Simulation summary

Al on Mg's site in rock-salt MgS (space group Fm-3m) (in the growth that favours it most) was studied in r²SCAN with HSE06 band edges (remark: further charges may be stable), where its defect formation energy at mid-gap equals 0.07 eV.
orthorhombic BiCrO4 (space group Cmcm) was studied in r²SCAN+U, where its cell volume per atom equals 15 Å³ per atom.
Within r²SCAN+rVV10, rhombohedral Ag2PtCl6 (space group R-3) is found to have an in-plane (ab) hole effective mass of 2.9 m_e and a hole effective mass along c of 34 m_e.
monoclinic Rh3PdGe4 (space group Pm) was studied in r²SCAN, where its optical reflectivity R at 450 nm equals 50 %, its optical reflectivity R at 550 nm equals 52 %, its optical reflectivity R at 633 nm equals 50 % and its optical reflectivity R at 650 nm equals 50 %.
Within HSE06, S_O in HfZrO4 (space group P21) (Wyckoff position 2a (0.43, 0.14, 0.37)) (remark: further charges may be stable) is found to have a charge-state transition level (2+/4+) referenced to the VBM of 1.44 eV, a charge-state transition level (2+/4+) under the CBM of 4.30 eV, a charge-state transition level (0/2+) referenced to the VBM of 1.98 eV, a charge-state transition level (0/2+) under the CBM of 3.75 eV, a charge-state transition level (-/0) referenced to the VBM of 5.31 eV and a charge-state transition level (-/0) under the CBM of 0.42 eV.
orthorhombic WMnP (space group Pnma) was studied in r²SCAN, where its total DOS at the Fermi energy calculated with SOC equals 0.44 per eV per atom and its atomization energy per atom with SOC equals 5.03 eV/atom.
In experiments on Rb2CuVS4 (Fddd), a = 5.448, b = 13.31, c = 23.431 Å (293 K, diffraction, on the paper's own axes). Within HSE06+D3, orthorhombic Rb2CuVS4 (space group Fddd) is found to have a unit cell dimension a of 5.387 Å, a length of lattice vector b of 12.989 Å and a cell length c of 22.657 Å.
Within r²SCAN, hexagonal AgCrSe2 (space group P63/mmc) is found to have an E_hull of 11 meV per atom, an E_coh of 3.42 eV/atom and a D_calc of 5.78 g/cm3.
tetragonal BaYAu2 (space group P4/mmm) was studied in AM05, where its enthalpy of formation equals -0.7 eV/atom.
monoclinic Pt5Sb2 (space group C2/c) was studied in r²SCAN, where its average Bader volume per Pt atom equals 18.9 Å^3 and its average Bader volume per Sb atom equals 17.7 Å^3.
Within r²SCAN, tetragonal AlSbO4(100) surface (space group I41md) is found to have a valence band maximum below the vacuum level of 8.0 eV.
tetragonal YTiSb (space group P4/nmm) was studied in r²SCAN, where its K0 equals 88 GPa.
monoclinic Ga3PTe3 (space group Cm) was studied in r²SCAN+rVV10, where its Pugh ratio (K/G) equals 1.61, its P-wave velocity VP equals 3.97 km/s, its shear wave velocity equals 2.31 km/s, its average elastic wave velocity vm equals 2.57 km/s, its Debye temperature θD equals 254 K and its κ_min equals 0.53 W/(m·K).
orthorhombic Mg6Ag5 (space group Immm) was studied in r²SCAN (remark: metallic, and in good metals electrons carry most of the heat), where its Pugh ratio (K/G) equals 2.46, its P-wave velocity VP equals 4.19 km/s, its shear wave velocity equals 2.15 km/s, its average elastic wave velocity vm equals 2.41 km/s, its Debye temperature θD equals 268 K and its κ_min equals 0.66 W/(m·K).
A self-trapped electron in Y3ONS2 (space group C2/m) was studied in r²SCAN (remark: no self-trapped carrier was found), where its self-trapping energy equals 0.00 eV.
Within r²SCAN shifted to the HSE06 gap, orthorhombic Na2RuH6 (space group Cmcm) is found to have a calculated onset energy in excess of the band gap Eg of 0.74 eV, a photon energy at which the direct absorption coefficient reaches 10 μm⁻¹ of 3.28 eV, a direct contribution to the absorption coefficient at 589 nm of 0.66 per μm and a η_max of an ideal 0.5 μm thick solar cell (direct transitions only) of 16.4 %.
Within r²SCAN+U+rVV10, trigonal NaAgMoBr6 (space group P-31c) is found to have a Vzz(Na) of 0.154 ×10²¹ V/m², a quadrupole asymmetry parameter for sodium of 0.00, an absolute value of the nuclear quadrupole coupling constant of sodium of 0.386 MHz, a highest ν_NQR(Na) of 0.193 MHz, a Vzz(Ag) of -0.53 ×10²¹ V/m² and a quadrupole asymmetry parameter for silver of 0.00.
Within r²SCAN+rVV10, cubic CuTi2Te4 (space group Fd-3m) is found to have a quadrupole asymmetry parameter for tellurium of 0.00.
rhombohedral RbTlI2 (space group R-3m) was studied in HSE06, where its calculated lowest direct bandgap equals 3.83 eV, its calculated band gap with SOC equals 3.44 eV and its calculated direct band gap with SOC equals 3.44 eV.
Within r²SCAN, Sc4TeSe2 (space group Cmcm) is found to have an elastic stiffness C11 of 127 GPa, an elastic stiffness C12 of 58.3 GPa, an elastic stiffness C13 of 55.2 GPa, an elastic stiffness C22 of 109 GPa, an elastic stiffness C23 of 65.9 GPa and an elastic stiffness C33 of 118 GPa.
Within HSE06, cubic MgYCu2 (space group Fm-3m) is found to have a DOS near EF (about ±0.2 eV) of 0.719 states/eV per atom, a mean magnitude of the group velocity on the Fermi surface of 5.406 10⁵ m/s, a G_Hill of 15.54 GPa, a VRH Young's modulus of 43.29 GPa, a C11 of 95.07 GPa and a C12 of 53.89 GPa.
orthorhombic NbMoCo (space group Fddd) was studied in r²SCAN, where its Nb 4d electron count per atom (filled states) equals 4.3, its occupied Nb 4d band center relative to the Fermi level equals -2.39 eV, its Mo 4d electron count per atom (filled states) equals 5.2, its occupied Mo 4d band center relative to the Fermi level equals -2.41 eV, its Co 3d electron count per atom (filled states) equals 7.8 and its occupied Co 3d band center relative to the Fermi level equals -2.31 eV.
Interstitial H in K4GeSe4 (space group P-43n) was studied in HSE06, where its charge-state transition level (0/+) referenced to the VBM equals 2.27 eV, its charge-state transition level (0/+) under the CBM equals 0.97 eV, its charge-state transition level (-/0) referenced to the VBM equals 2.39 eV and its charge-state transition level (-/0) under the CBM equals 0.85 eV.
Within r²SCAN, ScNi2 (space group Fd-3m) is found to have a mean phonon frequency ⟨ω⟩ for Sc atoms of 189 cm⁻¹ and a mean phonon frequency ⟨ω⟩ for Ni atoms of 192 cm⁻¹.
Within vdW-DF3-opt2, monoclinic KAlTi2O6(110) surface (space group C2/c) (13.5 Å thick film) is found to have a valence band maximum below the vacuum level of 6.1 eV.
Within r²SCAN+rVV10, orthorhombic MnRhSe2 (space group Pmm2) is found to have a d ln μ/d ln V of the magnetic moment μ of 0.31 and a bulk modulus of 32.6 GPa.
Within r²SCAN with HSE06 band edges, N_Se in monoclinic CuAlTeSe (space group Cc) is found to have a charge-state transition level (-/0) referenced to the VBM of 0.07 eV and a charge-state transition level (-/0) under the CBM of 2.09 eV.
Holes in monoclinic SrP3 (space group C2/m) was studied in HSE06+SOC, where its maximum PF/τ at 300 K equals 6.6 ×10¹⁰ W/(m K² s), its maximum PF/τ at 600 K equals 18 ×10¹⁰ W/(m K² s) and its maximum PF/τ at 900 K equals 28 ×10¹⁰ W/(m K² s).
RbLi2SbBr6 (space group R-3) (+1.6% biaxial strain in the (0001) plane) was studied in HSE06, where its lowest optical-branch frequency at the BZ center (negative for an imaginary mode) equals 34.72 cm⁻¹.
Within r²SCAN, tetragonal ZrNbIr6 (space group P4/mmm) is found to have an Ir–Ir nearest-neighbor distance of 2.72 Å, a minimum niobium–iridium bond distance d_min of 2.75 Å and a minimum zirconium–iridium bond distance d_min of 2.78 Å.
Within r²SCAN, carlfriesite (CaTe3O8) is found to have a hole effective mass at 12° from the a axis of 0.60 m_e, a hole effective mass along the b axis of 2.2 m_e and a hole effective mass at 12 degrees from the direction perpendicular to the ab plane of 3.4 m_e.
an Al0.8125In0.1875As/Ge heterostructure, strained to GaAs (110) was studied in HSE06+SOC (remark: this method failed a lab check: barrier for electrons), where its conduction band offset of Ge with respect to Al0.8125In0.1875As equals -0.090 eV.